DFT results

r2SCAN predicts that Al3Ni12Sb [P4/mmm, no. 123] has a magnetic moment of 0.0 μB per atom.
r2SCAN+rVV10 gives Bi3Sr5F [I4/mcm, no. 140] a Sr c-axis RMS displacement at 298 K of 0.123 angstrom, a √⟨u_⊥c²⟩ of Sr at 298 K of 0.123 angstrom, a Bi c-axis RMS displacement at 298 K of 0.114 angstrom, a √⟨u_⊥c²⟩ of Bi at 298 K of 0.108 angstrom, a F c-axis RMS displacement at 298 K of 0.102 angstrom and a √⟨u_⊥c²⟩ of F at 298 K of 0.119 angstrom.
r2SCAN gives W2CuO6 [R32, no. 155] a calculated band-gap energy of 0.0 eV.
DD-RSH-CAM gives As on Ti's site in Pb2ZrTiO6 [R3m] an ε(1+/1−) − Ev of 2.74 eV and an Ec − ε(1+/1−) of 1.61 eV.
r2SCAN+rVV10 gives C12H10N2O3 [P-1, no. 2] an occupation n_2p per C atom of 2.7, a DOS-weighted average of E − E_VBM over occupied C 2p states of -4.75 eV, an occupation n_1s per H atom of 0.7, a DOS-weighted average of E − E_VBM over occupied H 1s states of -5.54 eV, an occupation n_2p per O atom of 4.3 and a DOS-weighted average of E − E_VBM over occupied O 2p states of -4.07 eV.
r2SCAN gives LuCa2Se3 [P-3m1, no. 164] a mean net atomic charge of Ca from Bader analysis of 1.45 e, a mean net atomic charge of Lu from Bader analysis of 1.75 e and a mean net atomic charge of Se from Bader analysis of -1.55 e.
vdW-DF3-opt2 gives AuAg2InSn [Fmm2] a D(E) averaged from about 0.4 eV below to about 0.4 eV above EF of 0.369 states/eV per atom.
r2SCAN+rVV10 gives cubic ZnS(110) grown on orthorhombic AlInN2(100) [wurtzite (11-20)] an interfacial work of separation of 0.905 J m-2, a shortest nearest-neighbour distance across the interface of 1.96 angstrom and an interface dipole of 1.16 eV.
r2SCAN gives anti-K2NiF4-type Ca4P2O a hole eff. mass (ab plane) of 1.3 m_e and a c-axis hole mass mh,c of 0.52 m_e.
r2SCAN gives SnCa2S3 [P-3m1, no. 164] a me* of 0.45 m_e.
r2SCAN gives IrPtCa2O6 [C2/m, no. 12] a bulk modulus divided by modulus of rigidity of 2.37, a vl of 5.76 km/s, a transverse speed of sound of 2.99 km/s, a mean acoustic wave velocity of 3.35 km/s, a Debye temperature of 444 K and a minimum phonon thermal conductivity of 1.3 W/(m K). Measurements on CaIr0.5Pt0.5O3 (alloy, Cmcm) find a Debye temperature of 385 K (calorimetric, Cp/T against T^2 below 14 K).
r2SCAN predicts that IrHg2K3O6 [C2/m, no. 12] has an Ir-projected spin moment magnitude from a calculation with spin-orbit coupling of 0.74 μB.
HISS predicts that Ba3CaFe2O9 [P-3m1] has a calculated band-gap energy of 2.6 eV.
HISS gives SnZnIn2N4 [Pm, no. 6] a calculated band-gap energy of 1.4 eV.
r2SCAN predicts that GeSi3 [P2/m] (-1.5% biaxial strain in the (010) plane) has a calculated band-gap energy of 0.3 eV.
r2SCAN gives BiPtScO6 [P42nm] (remark: without LO-TO splitting) a highest-frequency Γ mode without LO–TO splitting of 723 1/cm.
r2SCAN predicts that Zr4SrN6 [Cmcm, no. 63] (evaluated at temperature T = 600 K) has a frequency at 50% cumulative lattice thermal conductivity of 91 1/cm and a frequency at 90% cumulative lattice thermal conductivity of 246 1/cm.
r2SCAN gives Mg4Ag5Ga2 [C2/m] an energy width ΔE of the hyperbolic window of 0.00 eV and a mean interband ε″ (800–2500 nm) of 49.
r2SCAN gives Ti2ON2 [P1, no. 1] a ΔEf of -2.1 eV per atom.
r2SCAN+rVV10 predicts that cubic MgSe(100) grown on tetragonal LiOH(001) has an interfacial work of separation of 0.33 J m-2, a shortest nearest-neighbour distance across the interface of 2.04 angstrom and an interface dipole of 2.14 eV.
r2SCAN gives Zn3Hf [P6_3/mmc, no. 194] an interband part of Im ε(ω) at a photon energy of 3 eV of 14 and an interband part of Im ε(ω) at a photon energy of 5 eV of 9.6.
PET-OMAD-S (machine-learned potential) gives VTi4Ge3 [I4/mcm, no. 140] (ε_[110] = +1.2%, uniaxial) a volume of 15 Å³/atom.
r2SCAN+rVV10 predicts that FeLiRb2As2 [Ibam, no. 72] has an occupation n_4p per Rb atom of 6.0, a DOS-weighted average of E − E_VBM over occupied Rb 4p states of -12.27 eV, an occupation n_3d per Fe atom of 6.4, a DOS-weighted average of E − E_VBM over occupied Fe 3d states of -3.47 eV, an occupation n_4s per As atom of 1.7 and a DOS-weighted average of E − E_VBM over occupied As 4s states of -10.11 eV.
r2SCAN with HSE06 band edges gives a missing oxygen atom (VO) in K2CdSe2O6 [R-3m, no. 166] a ZPL position for electron capture by a center of charge +1 of 3.23 eV, a reorganization energy for electron capture by the q = +1 defect of 1.04 eV, a mean phonon energy Eph for capture of an electron by the +1 charge state of 70 meV, a luminescence band maximum for radiative capture of an electron by the defect with charge +1 of 2.18 eV and a luminescence band width at 300 K for capture of an electron by the defect with charge +1 of 0.68 eV.
r2SCAN shifted to the HSE06 gap gives GdK2RbF6 [C2/m, no. 12] a refractive index extrapolated to infinite wavelength of 1.40, a high-frequency dielectric constant of 1.95, a n at 589 nm of 1.40, a birefringence Δn at long wavelengths of 0.004, a birefringence at a wavelength of 589 nm of 0.005 and an Abbe number of 98.
PBEsol predicts that GeSi8C [R3m, no. 160] (biaxially strained by +1% in the (10-10) plane) has a minimum optical phonon frequency ω_min at the Γ point (imaginary modes negative) of 68.78 1/cm.
HSE06 gives ZnMg3O4 [P-6m2, no. 187] (ε_[11-20] = +3%, uniaxial) a calculated band-gap energy of 4.1 eV.
r2SCAN gives Ba2CaTaSe6 [C2/m] a volume of 29 Å³/atom.
PBEsol predicts that Ir4RuW5(101) surface [P4/mmm, no. 123] (film thickness 10.9 Å) has a D(E) averaged from about 0.2 eV below to about 0.2 eV above EF of 0.804 states/eV per atom.
r2SCAN+U predicts that Mn2CaF6 [Pbcn, no. 60] has a largest local moment of 4.19 μB, a saturation magnetisation μ_0M_s of 0.00 T and an E(lowest non-FM order) − E(FM) of -8 meV per magnetic atom.
r2SCAN gives copper germanium sulphide(010) surface [Imm2, no. 44] (CuS-terminated, with GeS beneath) a tensile surface stress τ averaged over in-plane directions of -0.4 N/m.
SevenNet-l3i5 (machine-learned potential) predicts that Cu2ScYO4 [P-3m1, no. 164] (biaxially strained by -3.6% in the (0001) plane) has a volume of 14 Å³/atom.